Simulation summary

1. Cs2RbGaBr4 [Imma]: r2SCAN+rVV10 shifted to the HSE06 gap refractive index n (λ → ∞) 1.77, high-frequency dielectric constant ε_∞ 3.12, n at 589 nm 1.81, birefringence Δn at long wavelengths 0.016, optical anisotropy Δn (589 nm) 0.018, ν_d 22
2. CaCo₃V₄O₁₂ [Im3̄, no. 204]: r²SCAN cell volume per atom 9.8 Å³ per atom
3. SnGe₃O₈ [Immm, no. 71], calculated at 300 K: r²SCAN median free path of the heat carriers 47 nm, v_median of heat-carrying phonons 4.1 km/s, median lifetime of heat-carrying phonons 10 ps
4. CdAlAsSe [R3m, no. 160], point defect v_As: r2SCAN+rVV10 with HSE06 band edges (remark: further charges may be stable) zero-phonon energy for hole capture at a centre of charge 0 1.13 eV, relaxation energy for hole capture in charge state 0 0.55 eV, average phonon energy ⟨ħω⟩ for hole trapping at a defect of charge 0 21 meV, crossing-point barrier for nonradiative multiphonon hole capture by the center in charge state 0 0.15 eV, emission peak energy for radiative hole capture in charge state 0 0.58 eV, photoluminescence linewidth at 300 K for recombination of a valence-band hole with the defect in charge state 0 0.41 eV
5. Sr₂MnGaTe₅ [Cmc2₁, no. 36]: r2SCAN+rVV10 highest phonon frequency ω_max 238 cm-1, mean phonon frequency 107 cm-1, first-moment Debye temperature 205 K, largest gap in the vibrational density of states (VDOS) 17 cm-1, ZPVE 19.9 meV per atom, constant-volume specific heat capacity at 298 K 0.233 J g⁻¹ K⁻¹
6. NaCl-type BaO: optB86b-vdW (remark: without LO-TO splitting) top zone-centre optical mode 103 cm-1 [experimental value: highest zone-centre phonon = 146 cm⁻¹ (infrared TO mode)]
7. SrAg₉Zn₂ [I4₁/amd, no. 141]: r²SCAN electric field gradient (EFG) V_zz at zinc nuclei 1.67 ×10²¹ V/m², electric field gradient asymmetry η at the zinc nucleus 0.98, magnitude of C_Q(Zn) 4.93 MHz, highest nuclear quadrupole resonance frequency of zinc 1.31 MHz
8. SnGeS₂ [Pmc2₁, no. 26], calculated at 300 K: r2SCAN+rVV10 median group speed of heat-carrying modes in the direction of best heat conduction 1.5 km/s, median τ_ph (heat carriers, highest-κ direction) 6.8 ps
9. Cu(HSeO₃)₂·2H₂O [P2₁/c, no. 14]: r2SCAN+rVV10 net spin moment 0.00 μ_B/atom
10. TiCoBi [F-43m]: HSE06 high-frequency dielectric constant ε_∞ 18.7, refractive index 4.33, birefringence δ 0.000, reflectance in the transparent region below the gap 0.390, high-frequency polarizability α_∞ 11.0 Å³ per formula unit
11. ReB2-type RuB2 [P63/mmc], (10-11) surface, slab: large: r²SCAN S adsorption energy (r2SCAN) -1.93 eV
12. orthorhombic GeS2 [Fdd2], Al on Ge's site, site 8a at 0 0 0: DD-RSH-CAM (0/+) defect level above the top of the valence band 0.72 eV, donor ionization energy (0/+) 3.66 eV, acceptor ionization energy (-/0) 1.26 eV, (-/0) defect level below the bottom of the conduction band 3.12 eV
13. Sr₃ZnPtO₆ [R3̄c, no. 167], point defect N_O: r2SCAN with HSE06 band edges acceptor ionization energy (-/0) 1.85 eV, (-/0) defect level below the bottom of the conduction band 2.54 eV
14. Ba2In2O5 [C2/m]: r²SCAN high-frequency dielectric constant ε_∞ 4.08, ionic dielectric constant ε_ion 11.0, refractive index 2.02, birefringence δ 0.103, reflectance in the transparent region below the gap 0.114, high-frequency polarizability α_∞ 18.7 Å³ per formula unit
15. Sr₂Si₅N₈ [Pmn2₁, no. 31]: r²SCAN formation energy per atom -1.39 eV/atom
16. KZrF₅ [Immm, no. 71]: BLYP+U computed bandgap energy 5.96 eV
17. ScPd₅Ag₂ [I4/mmm, no. 139]: r²SCAN ⟨q_Bader⟩(Sc) 1.67 e, ⟨q_Bader⟩(Pd) -0.38 e, ⟨q_Bader⟩(Ag) 0.11 e
18. Zn₂SSe [Pmc2₁, no. 26]: PBEsol cell volume per atom 20.7 Å³ per atom
19. TaWNb₂C₄ [Pmm2, no. 25]: PBEsol frequency of the lowest Γ-point optical mode (negative values denote imaginary frequencies) 132.4 cm-1, electron-phonon coupling constant λ 0.854, conduction-electron mean free path at 300 K 2.370 nm
20. NiSnOS [P-1]: r²SCAN elastic tensor component C44 22.8 GPa, elastic tensor component C55 39.5 GPa, elastic tensor component C66 34.6 GPa, elastic tensor component C14 -12.1 GPa, elastic tensor component C15 -8.1 GPa, elastic tensor component C16 -1.3 GPa
21. Cs₃Li₃P₂ [R3̄m, no. 166]: LDA frequency of the lowest Γ-point optical mode (negative values denote imaginary frequencies) 39.26 cm-1, average electronic part of the relative permittivity 6.268, direction-averaged n(0) 2.503
22. KAlWO₅ [C2/c, no. 15]: r²SCAN formation energy per atom -2.60 eV/atom
23. La₄Si₂O₇S₃ [I4₁/amd, no. 141], point defect v_O, Wyckoff position 16h (0, 0.03, 0.17): HSE06 (remark: further charges may be stable) (0/2+) defect level above the top of the valence band 2.02 eV, (0/2+) defect level below the bottom of the conduction band 1.72 eV
24. Sc₃Fe₇Al₂ [R3̄m, no. 166]: r²SCAN free-carrier plasma frequency 3.46 eV, v_F,rms 3.40 ×10⁵ m/s, product of electrical resistivity ρ and carrier mean free path λ 16.4 ×10⁻¹⁶ Ω m², smallest intraband plasma frequency 2.82 eV, largest principal plasma frequency 4.48 eV, ρλ product along the best axis 11.3 ×10⁻¹⁶ Ω m²
25. EuUTe₄ [Imm2, no. 44]: r2SCAN+rVV10 Fermi-level DOS including spin-orbit effects 1.05 per eV per atom
26. SrInGa [Imm2, no. 44]: r²SCAN mean Bader basin volume V_Bader of Sr 20.9 Å³, mean Bader basin volume V_Bader of In 32.1 Å³, mean Bader basin volume V_Bader of Ga 27.1 Å³
27. GdPuMn₂As₂O₂ [P4mm, no. 99]: r²SCAN Gd-site μ_spin magnitude (incl. SOC) 6.81 μ_B, Pu-site μ_spin magnitude (incl. SOC) 4.15 μ_B, Mn-site μ_spin magnitude (incl. SOC) 3.80 μ_B, net μ_spin (SOC) 2.14 μB per formula unit
28. BiMg2HfO6 [R3]: r²SCAN formation energy per atom -2.58 eV/atom
29. Mo₆Ge₂P [P6̄2m, no. 189]: PBEsol N(E) within ~0.2 eV of E_F 0.810 states/eV per atom
30. Ca3Al2P4 [C2/c], (110) surface, ending in Ca over P, from the bulk band edges: HSE06 surface ionization potential 3.79 eV
31. RuC₄O₄F₆ [P1̄, no. 2]: r2SCAN+rVV10 bulk modulus B 15 GPa
32. SrCa₄O₅ [C2/m, no. 12], conduction electrons: r2SCAN+SOC thermopower S with 1e+18 carriers/cm³ at 900 K -672 uV/K, thermopower S with 1e+19 carriers/cm³ at 900 K -474 uV/K, thermopower S with 1e+20 carriers/cm³ at 900 K -279 uV/K, thermopower S with 1e+21 carriers/cm³ at 900 K -108 uV/K